Laboratory data

## Ag (Fm-3m, 1200 K): Enthalpy of mixing of the fcc Ag-Pd solid solution with 80 at.% Pd at 1200 K, per mole of alloy atoms, from pure solid Ag and Pd (negative is exothermic)
Lab-measured results
value: -590 cal/g-atom